Calculated properties

DFT (r2SCAN) gives GaAlN2 [P3m1] a stiffness matrix element C11 of 385 GPa, a stiffness matrix element C12 of 136 GPa, a stiffness matrix element C13 of 98.5 GPa, a stiffness matrix element C33 of 404 GPa, a stiffness matrix element C44 of 107 GPa and a stiffness matrix element C14 of -2.0 GPa.
DFT (r2SCAN) predicts that Ta5Si [Cmmm] has a Tc with μ* = 0.10 of 0.98 K and a Tc with μ* = 0.16 of 0.20 K.
r2SCAN+rVV10 predicts that C13H13Cl2NO [P2_1] has a hole effective mass along b of 7.1 m_0 and an effective mass of holes at 2° to the c-axis of 14 m_0.
r2SCAN+rVV10 predicts that MnPdTe2 [R3m] has a bare Drude plasma energy of 3.47 eV, a minimum Drude plasma frequency over polarization directions of 2.38 eV, a lowest plasmon energy of 15.42 eV, an α_s (opaque sample) of 54 %, a luminous transmittance T_lum for a 10 nm thin film of 54 % and a spectral extent of optical hyperbolicity of 0.00 eV.
GW (G₀W₀@HSE06) predicts that ordered Sn0.25Ge0.75S [Pm] has a theoretical energy gap of 1.60 eV. In the lab, Sn0.25Ge0.75S (Pnma) shows a band gap of 1.4 eV (nanostructure, diffuse reflectance).
r2SCAN+rVV10 gives BeSnP2 [I-42d] a mass per unit volume of 4.00 g cm⁻³, an energy relative to competing phases of 0 meV/atom and an atomisation energy per atom of 3.91 eV/atom.
hybrid DFT (HSE06) predicts that Ac3ZnFe2O9 [P-3m1] has a magnitude of the largest Fe magnetic moment within atomic spheres of 3.77 μB.
r2SCAN+rVV10 with HSE06 band edges predicts that a silicon-on-aluminum substitution (SiAl) in CuHg2AlSe4 [I-4] (in the growth that favours it most) has a formation energy (E_F = E_g/2) of -0.02 eV.
r2SCAN + spin-orbit coupling gives Zr2Ni2AlBi [I-42d] (remark: The undoped crystal's own electrons and holes change the coefficient by 10 μV/K or more up to 10¹⁹ per cm³ at 600 K and up to 10²⁰ at 900 K, and the second set's often at heavier doping and lower temperature too. Those values, of which some even have their sign reversed, hang on the gap, and on giving electrons and holes the same relaxation time. HSE06 gives these bands a gap of 0.68 eV) a 600 K conductivity-to-relaxation-time ratio (undoped) of 0.026 ×10¹⁸ per Ω m s and a 900 K conductivity-to-relaxation-time ratio (undoped) of 0.43 ×10¹⁸ per Ω m s.
r2SCAN+rVV10 gives a-Si0.589C0.333N0.078:H (10 at.% H, ρ = 2.502 g/cm³) (remark: a learned potential made the glass) an average Z*(C) of -2.77 e, an average Z*(H) of -0.68 e, an average Z*(N) of -3.11 e and an average Z*(Si) of 2.08 e.
DFT (r2SCAN) gives KAgF2 [P6_3/mmc] a lattice parameter a of 3.521 Å, a c-axis lattice parameter of 12.22 Å, a mass per unit volume of 4.681 g cm⁻³, a ⟨d_NN⟩ of 2.524 Å, a minimum distance from F to its nearest neighbors of 2.504 Å and a longest F–X distance (X = first-shell neighbor) of 2.925 Å.
hybrid DFT (HSE06) gives ZnSiSbAs [Pc] (2 + 2 superlattice) a mean As–neighbor distance (4 nearest neighbors) of 2.440 Å and a mean Sb–neighbor distance (4 nearest neighbors) of 2.595 Å.
r2SCAN+rVV10 predicts that Ba5SnI4 [I4/m] has an average partial charge on barium by Bader partitioning of 1.22 e, an average partial charge on tin by Bader partitioning of -2.20 e and an average partial charge on iodine by Bader partitioning of -0.98 e.
hybrid DFT (HSE06) gives V3O3(PO4) [R3m] a clamped-ion dielectric permittivity ε(∞) of 3.97, a refr. index of 1.99, a refractive index anisotropy (Δn) of 0.058, an electronic zero-frequency reflectivity R(0) of 0.110 and a clamped-ion polarisability of 15.3 Å³ per formula unit.
r2SCAN+rVV10 gives Ca3Th2PuAs6 [C2/m] an energy separation to the next valence band of the same spin of 0.08 eV.
PBEsol, with HSE06's band energies predicts that Ga4Si2As2TeSe3 [P3m1] (carriers: holes) has a full-matrix-element hole mobility along the axis where it is largest of 290 cm2/V·s, a basal-plane hole mobility of 290 cm2/V·s, a c-axis hole mobility (tetragonal, trigonal or hexagonal crystal) of 0.0 cm2/V·s, a p-type weighted mobility μ_p(m_d*/m_0)^(3/2) of 60 cm2/V·s, a τ_m (holes) of 31 fs and an absolute value of the Seebeck coefficient S at p = 10¹⁸ cm⁻³ (p-type, same model) of 320 μV K⁻¹.
r2SCAN with HSE06 band edges gives Cl on O's site in thortveitite-type Sc2Ge2O7 [C2/m] (site 2c at 0 0 0.5, in the growth that favours it most) (remark: further charges may be stable; The perfect crystal gains by a distortion that a defect or a carrier set off in another calculation, so it is probably unstable at 0 K, and these numbers are for the undistorted form) a defect formation energy ΔH_D,q (q = +1, E_F = E_V) of -2.30 eV.
DFT (r2SCAN) gives Na3Sc3ZrSe8 [R-3m] a Bader volume averaged over Na sites of 9.5 Å^3, a Bader volume averaged over Sc sites of 10.7 Å^3, a Bader volume averaged over Zr sites of 13.4 Å^3 and a Bader volume averaged over Se sites of 36.2 Å^3.
r2SCAN+rVV10 gives ScIn2Br5 [C2/c] an average partial charge on scandium by Bader partitioning of 1.91 e, an average partial charge on indium by Bader partitioning of 0.74 e and an average partial charge on bromine by Bader partitioning of -0.68 e.
DFT (r2SCAN) predicts that a (10-10)-oriented surface of La3PdAg2In3 [P-62m] (La termination above Ag) has a surface energy σ of 1.00 J/m^2.
hybrid DFT (HSE06) predicts that ordered SrSe0.25Te0.75 [Cmmm] has a formation energy per atom of -2.02 eV/atom.
DFT (r2SCAN) gives Sr3Pt2Ge4 [C2/m] a wavelength of the dip in R(λ) of 420 nm and a dip reflectivity R_dip of 38 %.
DFT (r2SCAN) gives CeHf7O16 [P1] a Bader volume averaged over Ce sites of 14.5 Å^3, a Bader volume averaged over Hf sites of 9.9 Å^3 and a Bader volume averaged over O sites of 12.0 Å^3.
DFT (r2SCAN) gives NaEuCoH6 [F-43m] a L* of 39, a redness (a*) of 1, a CIELAB b* of -9 and a chroma C* of 9.
r2SCAN with HSE06 band edges predicts that a hafnium-on-lutetium substitution (HfLu) in Lu4Zr3O12 [P1] (site 1a at 0 0 0) (remark: further charges may be stable) has an ε(1-/1+) − E_v of 5.10 eV and an E_c − ε(1-/1+) of 0.85 eV.
DFT (r2SCAN) gives CeFe4B4 [P42/n] a DOS at the Fermi level of 0.88 per eV per atom.
DFT (r2SCAN) gives a (213)-oriented surface of Bi4O4Se3 [Amm2] a surface energy σ of 0.39 J/m^2.
DFT (r2SCAN) gives TaNbAsSb [Pc] an average distance from the Sb site to its 6 nearest neighbors of 2.738 Å.
DFT (PBEsol) predicts that a neutral nickel monovacancy (VNi) in Hf2NiSi2 [C2/m] (30-atom cell, from the pure elements) has a ΔE_f of 2.06 eV.
DFT (r2SCAN) predicts that AgAlSi3O8 [P-1] has a fixed-lattice dE_CBM/dT at room temperature of -0.32 meV/K, a CBM ZPR (fixed lattice) of -197 meV and an electron–phonon renormalisation of the conduction band minimum at room temperature with fixed lattice parameters of -258 meV.
r2SCAN+U predicts that Bi25MnO40 [C2] has a μ_Mn of 1.56 μB.
r2SCAN+U gives V2SiO4 [Fd-3m] an E above hull of 0.0 meV/atom and a mass per unit volume of 4.61 g cm⁻³.